formula & symmetry & case & functional & remark & volume [Å³/atom] & observed \\
\hline
Cs2ScTe3O12 & R-3m & - & r2SCAN meta-GGA & - & 15.4 & - \\
triclinic FMoO$_{5}$V & P1 & - & r²SCAN+rVV10 & - & 12.0 & - \\
tetragonal Cu$_{3}$GaPd$_{12}$ & P4/mmm & - & r2SCAN meta-GGA & - & 14.3 & - \\
tetragonal AuBr$_{4}$Rb$_{5}$ & I4/mmm & - & r²SCAN+rVV10 & - & 40.1 & - \\
tetragonal Ba$_{4}$GeP & P4/mmm & - & GGA-PBEsol & - & 38.2 & - \\
tetragonal HgK$_{2}$Se$_{4}$Sn & I$\bar{4}$2m & - & PET-MAD-S 1.6 (machine-learned potential) & - & 29.0 & volume 28.27 Å³/atom (diffraction) \\
hexagonal HfK$_{2}$O$_{9}$Si$_{3}$ & P6$_{3}$/m & - & r2SCAN meta-GGA & - & 14.1 & - \\
trigonal Ba$_{3}$P$_{2}$ (tribarium diphosphide) & P$\bar{3}$m1 & - & GGA-PBEsol & - & 34.0 & - \\
tetragonal BaNiSi$_{2}$O$_{6}$ & I4/mmm & - & GGA-PBEsol & - & 13.4 & - \\
triclinic C$_{10}$H$_{6}$Br$_{2}$N$_{2}$O$_{4}$ & P$\bar{1}$ & at 1 GPa & rVV10 & - & 11.5 & - \\
Cd$_{0.25}$Mg$_{0.75}$GeAs$_{2}$ & I$\bar{4}$2d & random mixed crystal & r²SCAN+rVV10 & - & 24.5 & - \\
monoclinic Rh$_{2}$Cm$_{5}$O$_{12}$ & C2/m & - & r2SCAN meta-GGA & - & 14.0 & - \\
hexagonal CaSnSr & P$\bar{6}$2m & - & GAM & - & 38.0 & CaSnSr (Pnma): volume 35.12 Å³/atom (diffraction) \\
monoclinic C$_{14}$H$_{8}$N$_{2}$ & P2$_{1}$ & - & rVV10 & doubtful: two programs disagree under rVV10 & 10.1 & volume 10.79 Å³/atom (173 K, diffraction) \\
cotunnite (PbCl2) & Pnma & at 2 GPa & GGA-PBEsol & - & 24.1 & PbCl2 (Pnma) at ambient pressure: volume 25.91 Å³/atom (diffraction) \\
α-BeCl2 & Ibam & - & r2SCAN meta-GGA & - & 23.7 & volume 22.58 Å³/atom (diffraction) \\
La3Pd7Ga4 & C2/m & - & r2SCAN meta-GGA & - & 19.2 & - \\
orthorhombic AlBCaO$_{4}$ & Ccc2 & - & r2SCAN meta-GGA & - & 12.9 & volume 12.89 Å³/atom (diffraction) \\
yellow-phase rubidium tin triiodide & Pnma & - & r²SCAN+rVV10 & - & 41.2 & volume 41.84 Å³/atom (diffraction) \\
orthorhombic BaZnO$_{2}$ (barium zinc oxide) & Cmcm & (001)-plane biaxial strain: -1.5% & DFT-LDA & - & 14.4 & unstrained BaZnO2 (P3121): volume 17.00 Å³/atom (diffraction) \\
monoclinic Cl$_{8}$Ga$_{3}$Tl & C2/m & - & r²SCAN+rVV10 & - & 29.1 & - \\
C10H12CdCl2CuN4O7 & P-1 & - & r²SCAN+rVV10 & - & 10.8 & - \\
tetragonal AsMoNbO$_{10}$Zr & P4$_{2}$ & - & r²SCAN+rVV10 & - & 13.2 & - \\
monoclinic BiLi$_{2}$NpSe$_{4}$ & P2/m & - & r2SCAN meta-GGA & - & 24.6 & - \\
rhombohedral LiInS$_{2}$ (lithium indium disulfide) & R$\bar{3}$m & - & PBEsol+D3 & - & 18.1 & LiInS2 (Pna21): volume 22.43 Å³/atom (diffraction) \\
monoclinic AuO$_{2}$Sb & P2$_{1}$/m & - & r2SCAN meta-GGA & - & 16.3 & - \\
triclinic W$_{2}$Te$_{2}$SeS & P$\bar{1}$ & - & r²SCAN+rVV10 & - & 22.8 & - \\
tetragonal Fe$_{3}$Pt$_{12}$Zn & P4/mmm & - & r2SCAN meta-GGA & - & 14.7 & - \\
orthorhombic GeRhY$_{2}$ & Amm2 & - & r2SCAN meta-GGA & - & 22.2 & - \\
monoclinic Au$_{2}$PdSc$_{8}$ & C2/m & - & r2SCAN meta-GGA & - & 21.5 & - \\
rhombohedral AgHf$_{4}$S$_{8}$ & R$\bar{3}$m & - & r2SCAN meta-GGA & - & 22.9 & - \\
cubic CsGeBr3 & Pm-3m & - & r2SCAN meta-GGA & - & 34.1 & - \\